Computed values

* CrTeS (P3m1): r2SCAN+rVV10 shear modulus 15.5 GPa, Young's modulus 41.0 GPa, Poisson ratio 0.32, density 5.32 g/cm³, hydrostatic bulk modulus 33.4 GPa, universal anisotropy index 2.1
* PbZr$_3$O$_4$F$_6$ (Fm$\bar{3}$m): r2SCAN shear modulus 73.2 GPa, Young's modulus 193 GPa, Poisson ratio 0.32, density 6.67 g/cm³, hydrostatic bulk modulus 175 GPa, universal anisotropy index 0.06
* Rb$_2$SrHfO$_4$ (P2/c): r2SCAN+rVV10 shear modulus 47 GPa, Young's modulus 118 GPa
* CoAs (P63/mmc): r2SCAN shear modulus 85.3 GPa, Young's modulus 214 GPa, Poisson ratio 0.26, density 8.21 g/cm³, hydrostatic bulk modulus 146 GPa, universal anisotropy index 0.23; vs measured: CoAs (MnP-type orthorhombic, Pnma): bulk modulus 123 GPa (high-pressure diffraction); CoAs (Pnma): density 8.22 g/cm³ (300 K)
* HgSbP (P3m1): r2SCAN+rVV10 shear modulus 16.7 GPa, Young's modulus 43.7 GPa, Poisson ratio 0.31, density 8.17 g/cm³, hydrostatic bulk modulus 36.1 GPa, universal anisotropy index 5.6
* ZnBeSe$_2$ (Cm): r2SCAN shear modulus 40.8 GPa, Young's modulus 103 GPa, Poisson ratio 0.26, density 4.87 g/cm³, hydrostatic bulk modulus 71.7 GPa, universal anisotropy index 0.53
* Sc$_3$Ni$_7$Ga$_2$ (R$\bar{3}$m): r2SCAN shear modulus 74.8 GPa, Young's modulus 193 GPa, Poisson ratio 0.29, density 6.99 g/cm³, hydrostatic bulk modulus 154 GPa, universal anisotropy index 0.22
* Yb$_2$Tl (Pnma): r2SCAN shear modulus 19.8 GPa, Young's modulus 50.3 GPa, Poisson ratio 0.27, density 10.4 g/cm³, hydrostatic bulk modulus 34.7 GPa, universal anisotropy index 0.48